First-principles data

1. orthorhombic Zn₅Al₃(110) slab in Cmmm, half a plane of Zn termination above ZnAl: r2SCAN surface energy 0.75 J/m2
2. monoclinic CdZn₂O₃ in Cc: r2SCAN vibrational free energy (50 K) 55 meV/atom, vibrational free energy (100 K) 52 meV/atom, vibrational free energy (200 K) 39 meV/atom, vibrational free energy (298 K) 17 meV/atom, vibrational free energy (600 K) -86 meV/atom, vibrational free energy (1000 K) -280 meV/atom
3. monoclinic Zr₂LiS₄ in P2/m: r2SCAN density of states within about 0.2 eV of the Fermi level 0.345 states/eV per atom
4. trigonal AuScSe₂ in P3m1: PBEsol+U hole mass (harmonic mean over directions) 0.331 m_e
5. orthorhombic Ti₃Pt₄Cu in Pmma: r2SCAN states at the Fermi level 0.44 per eV per atom
6. hexagonal BaZnGe in P6₃/mmc, (0001) in-plane biaxial strain of +1.6%: r2SCAN density of states within about 0.2 eV of the Fermi level 0.148 states/eV per atom, energy relative to the unstrained cell 3.929 meV/atom, mean in-plane stress, positive in tension 1.478 GPa
7. cubic YPd₂In in Fm3̄m: r2SCAN elastic constant (C11) 149 GPa, elastic constant (C12) 95.6 GPa, elastic constant (C44) 40.0 GPa
8. monoclinic Ag₂CdSiTe₂Se₂ in C2: DD-RSH-CAM with spin-orbit coupling calculated band gap 1.46 eV
9. MgPd2Sb in Fm-3m: PBEsol+SOC electron phonon coupling lambda 0.68, three lowest branches share of lambda 66 %, superconducting temperature 1.9 K, superconducting temperature anisotropic 2.1 K, superconducting temperature by McMillan's formula 2.1 K, superconducting temperature by Allen and Dynes formula 2.1 K; vs observed: electron–phonon coupling constant = 0.53 (polycrystal, by McMillan's formula, inverted McMillan formula)
10. rhombohedral MgHfO₃ in R3c: r2SCAN lattice thermal conductivity in its best direction at 600 K by the Boltzmann equation in r2SCAN 5.98 W/(m K)
11. monoclinic InGaZnO₄ in P2/m, Sn_In-Fᵢ associate, ordered alloy: HSE06 (remark: Sn_In–F_i(+1) is lower with its parts further apart; the host may rearrange around Sn_In–F_i(+1); Sn_In–F_i can rearrange into a lower defect; F_i can rearrange into a lower defect) binding energy (positive if they attract) (Sn_In(+1) + F_i(0) → Sn_In–F_i(+1)) -0.23 eV
12. VO2(M1) in P21/c: r²SCAN+U shear modulus 94 GPa, Young's modulus 246 GPa
13. rhombohedral Cu₂HgSe₃ in R3m: r²SCAN+rVV10 density 6.93 g/cm³, energy above competing phases 147 meV/atom, cohesive energy 2.92 eV/atom, states at Fermi level 0.32 per eV per atom
14. P63/mmc MoTe2(0001) on P4/nmm AcOBr(001): r²SCAN+rVV10 work of separation 0.24 J/m², shortest distance across 3.86 Å, interface dipole 0.08 eV
15. monoclinic Sc₆BiAs₂Se₃ in C2/m: r2SCAN quadrupole coupling size (As) 4.58 MHz, highest NQR line (As) 2.60 MHz
16. MgLa2Zn in P4/mmm, (110) surface, 8.0 Å film: r2SCAN (remark: doubtful) density of states within about 0.2 eV of the Fermi level 0.961 states/eV per atom
17. RbCuAu2S2 in C2/m: r²SCAN+rVV10 field gradient Vzz (Rb) -2.59 ×10²¹ V/m², field gradient's asymmetry (Rb) 0.89, quadrupole coupling size (Rb) 8.37 MHz, highest NQR line (Rb) 4.71 MHz, field gradient Vzz (Cu) -7.38 ×10²¹ V/m², field gradient's asymmetry (Cu) 0.18
18. monoclinic Mn₄CoNi₃Ge₄ in Pm: r2SCAN shear modulus 54.1 GPa, Young's modulus 141 GPa, Poisson ratio 0.30, density 7.76 g/cm³, hydrostatic bulk modulus 116 GPa, universal anisotropy index 0.28
19. triclinic C₈H₁₆CoO₁₂(001) slab in P1̄, H termination above H and O: r²SCAN+U+rVV10 surface energy 0.26 J/m2
20. trigonal RbScTe₂ in P3̄m1: PBEsol (remark: doubtful) mean electronic relative permittivity 8.473, long-wavelength refractive index (mean over directions) 2.911
21. CsAgBr3 in I4/mmm: PET-OMat-S (machine-learned potential) bulk modulus 11 GPa
22. YCu5O4 in P2/c: r²SCAN+rVV10 density 5.84 g/cm³, energy above competing phases 62 meV/atom, cohesive energy 4.96 eV/atom
23. GaBi in P4/nmm: r²SCAN+rVV10 states at Fermi level with spin-orbit coupling 0.21 per eV per atom
24. SnTa3Se6Te2 in P3m1, at 4.5 GPa: LDA+SOC density of states within about 0.4 eV of the Fermi level 0.537 states/eV per atom